Simulation summary

yttrium vanadium cobalt antimonide (YVCo₂Sb₂) (space group Pmn2₁, #31); r2SCAN; bandgap (r2SCAN, SOC not included): 0.78 eV
titanium gallium antimonide (Ti₆GaSb₂) (space group P-62m, #189); r2SCAN; worst-axis ρ_0λ: 61.3 ×10⁻¹⁶ Ω m²
InAl₂B₂As₅ (space group R3m, #160), +2.25% shear strain between [11-20] and [0001]; PBEsol (remark: without LO-TO splitting); maximum zone-center phonon frequency (no LO-TO splitting): 624 cm⁻¹
strontium gallium aluminum selenide (Sr₂GaAlSe₅) (space group Cmc2₁, #36), Si substitutional on Al, in the growth that favours it most; r2SCAN+rVV10 with HSE06 band edges; formation energy with the Fermi level at midgap: 0.82 eV
NaY(SO4)2 (space group P21/m), at 300 K; r2SCAN; cubic-to-harmonic force ratio in percent at classical thermal displacements: 13
CrPd₂Pt₉ intermetallic (space group P4/mmm, #123); r2SCAN; bulk elastic modulus: 245 GPa
CaPt₃P₂F₂ (space group C2/m, #12); r2SCAN; atomic volume: 15.5 Å³/atom
TaRh₂Pt₃ intermetallic (space group Fddd, #70); r2SCAN; EFG tensor eigenvalue V_zz for Ta: 6.07 ×10²¹ V/m²; EFG asymmetry parameter η at the Ta site: 0.16; modulus of the tantalum nuclear quadrupole coupling e²Qq/h: 465 MHz; highest Ta NQR frequency: 99.4 MHz; EFG tensor eigenvalue V_zz for Rh: 1.87 ×10²¹ V/m²; EFG asymmetry parameter η at the Rh site: 0.60
Sc5MgZn4 (space group P4/mmm); r2SCAN; unscreened free-carrier plasma energy ħω_p: 3.50 eV; smallest principal Drude plasma energy ħω_p: 3.15 eV; lowest plasmon energy: 13.08 eV; plasmonic quality factor −ε_1/ε_2 at 633 nm: 0.14; total solar absorptance of an opaque surface: 46 %; VLT (10 nm film): 30 %
CuGa₂ intermetallic (space group I4/mcm, #140); r2SCAN; unscreened free-carrier plasma energy ħω_p: 9.45 eV; smallest principal Drude plasma energy ħω_p: 9.34 eV; lowest plasmon energy: 14.38 eV; plasmonic quality factor −ε_1/ε_2 at 633 nm: 0.55; total solar absorptance of an opaque surface: 19 %; VLT (10 nm film): 10 %
Sr2SnO4 (space group Cmce), Sr vacancy; r2SCAN with HSE06 band edges; unpaired-electron count n_unp at a net charge of +1: 1; unpaired-electron count n_unp at a net charge of 0: 0.00; unpaired-electron count n_unp at a net charge of -1: 1; unpaired-electron count n_unp at a net charge of -2: 0.00
α-Ga₂O₃; r2SCANh, of the electrons alone, at long wavelengths; birefringence: 0.029; refractive index (RI): 1.957 [experimental value: Ga2O3 (R-3c): refractive index = 2.01 (film, 269 nm, at 633 nm, spectroscopic ellipsometry)]